DFT results

Crystal & Symmetry & System & expt. & Functional & Remark & Result \\
\hline
Au2O11Se4 & C2/c, #15 & - & - & r2SCAN & - & avg. Bader vol. (Au) 17.5 Å³; avg. Bader vol. (Se) 15.7 Å³; avg. Bader vol. (O) 14.8 Å³ \\
Fm-3m Ag(110) on Pnma SrY2O4(001) & - & - & - & r²SCAN+rVV10 & this method failed a lab check: work of separation & separation work 0.992 J m-2 \\
Nb11.9Ta9Ti9O70.1 glass & - & - & - & r²SCAN+rVV10 & a learned potential made the glass; this method failed its lab check; its conductivities tend to be low & harmonic Allen-Feldman heat conductivity at 300 K 0.811 W/(m·K); thermal diffusivity κ/(ρc) at 300 K 0.354 mm²/s \\
Sc2Te3 & P2_1/m, #11 & temperature: 300 K & - & r²SCAN+rVV10 & - & frequency below which phonons contribute 50% of κ_L 36 cm⁻¹; frequency below which phonons contribute 90% of κ_L 86 cm⁻¹ \\
BiIZn & Cmcm, #63 & uniaxial strain ε = -1.6% along [001] & - & r²SCAN+D3(BJ) & - & lattice parameter a 4.777 Å; b 21.19 Å; length of lattice vector c 4.225 Å; mass density 6.232 g/cm^3; mean NN distance 2.677 Å; smallest first-neighbour distance of zinc 2.668 Å \\
C10H6O2N2F6 & P-1, #2 & - & - & r²SCAN+rVV10 & - & electron occupation of the 2p subshell per nitrogen atom 3.7; occupied N 2p band centre relative to the VBM -6.39 eV; electron occupation of the 2p subshell per fluorine atom 5.1; occupied F 2p band centre relative to the VBM -6.41 eV \\
(010) Ba2Bi2In2P surface & C2/m, #12 & film 4.3 angstroms in thickness & - & PET-OMAD-S (machine-learned potential) & - & γ_surf 0.50 J m-2 \\
SrCuScTeS2 & Cmcm & - & - & r2SCAN & has imaginary modes & wavenumber of the most imaginary phonon mode -25 cm⁻¹; highest lattice vibrational frequency 322 cm⁻¹; maximum ω_LO(Γ) 322 cm⁻¹ \\
quaternary Heusler MnFeCoGa & F-43m & - & - & r2SCAN & - & enthalpy of formation -0.07 eV atom⁻¹ \\
Ga4MgO7 & C2/c, #15 & - & - & MACE-MPA-0+D3(BJ) (machine-learned potential) & - & bulk modulus B 111 GPa \\
BaEr2S4 & Pnma, #62 & - & volume 24.88 Å³/atom (100 K, diffraction) & r2SCAN & - & mean atomic volume 25.2 Å³ per atom \\
MoP2S2 & P3m1, #156 & - & - & HSE06 & - & calculated direct band gap 1.99 eV \\
Lu2S4Sr & Pnma, #62 & - & - & r²SCAN shifted to the HSE06 gap & - & calculated absorption onset relative to the band gap 0.89 eV; direct optical absorption onset E_onset at 10 μm⁻¹ 4.19 eV; direct contribution to the absorption coefficient at 589 nm 0.00 per μm; ideal PCE at 0.5 μm absorber thickness (direct transitions only) 1.4 % \\
AlSc2Sn2 & Immm, #71 & - & - & r2SCAN & - & calculated band gap with SOC 0.00 eV \\
C18H7F5 & C2/c, #15 & - & - & r²SCAN+rVV10 shifted to the HSE06 gap & - & long-wavelength refractive index 2.07; ε_∞ 4.27; n(589 nm) 2.48; birefringence Δn at long wavelengths 1.159; 589 nm birefringence 1.890; direct optical absorption onset E_onset at 1 μm⁻¹ 2.54 eV \\
ordered KGa0.5Al0.5Te2 & I-4, #82 & - & - & r²SCAN+rVV10 & - & conduction-band effective mass parallel to the ab plane 2.4 m₀; effective electron mass in the c direction 1.0 m₀ \\